Calculated properties

Formula, Symmetry, Case, Theory, Remark, Result
Ce6PbRu2, C2/m, -, DFT (r2SCAN), "One compound that might be among its lowest competing phases, Ce5RuPb2 (from Alexandria, space group Pbam, with 16 atoms in its primitive cell), went uncalculated, so the energy above the hull may be too low", formation energy relative to the convex hull 13 meV atom⁻¹
AgF6GaRb2, P-3m1, -, DFT (PBEsol), -, frequency of the lowest Γ-point optical mode (negative values denote imaginary frequencies) 44.77 cm^-1; ε_∞ (isotropic average) 2.156; orientationally averaged refractive index in the long-wavelength limit 1.468; extraordinary minus ordinary refractive index 0.051
chalcopyrite zinc silicon arsenide, I-42d, (110) face, DFT (r2SCAN), -, valence band maximum below the vacuum level 5.4 eV
LaPtGe3, I4mm, -, DFT (r2SCAN), -, 5d orbital population per La atom (occupied states) 2.0; occupied La 5d band center relative to the Fermi level -3.42 eV; 4f orbital population per La atom (occupied states) 0.2; occupied La 4f band center relative to the Fermi level -1.72 eV; 5d orbital population per Pt atom (occupied states) 8.9; occupied Pt 5d band center relative to the Fermi level -4.35 eV
GeO8Pb5, P-1, "+2% (001) biaxial strain, out-of-plane dimension fixed", rev-vdW-DF2, doubtful, harmonic average of the effective mass of holes over crystal directions 2.246 m_e
F8Fr3Zn2, R-3m, -, hybrid DFT (HSE06), -, calculated band gap E_g 0.0 eV
ordered LaRh2Sb0.5As1.5, P-4m2, -, DFT (r2SCAN), -, volume scaling exponent of the magnetic moment 3.23; bulk modulus (K) 134 GPa
metanatrolite (Al2Na2O10Si3), C2, -, DFT (r2SCAN), signs depend on the cell's orientation, piezoelectric strain tensor component d14 4.4 pC/N; piezoelectric strain tensor component d16 -6.6 pC/N; piezoelectric strain tensor component d21 -6.1 pC/N; piezoelectric strain tensor component d22 0.6 pC/N; piezoelectric strain tensor component d23 4.2 pC/N; piezoelectric strain tensor component d25 -3.1 pC/N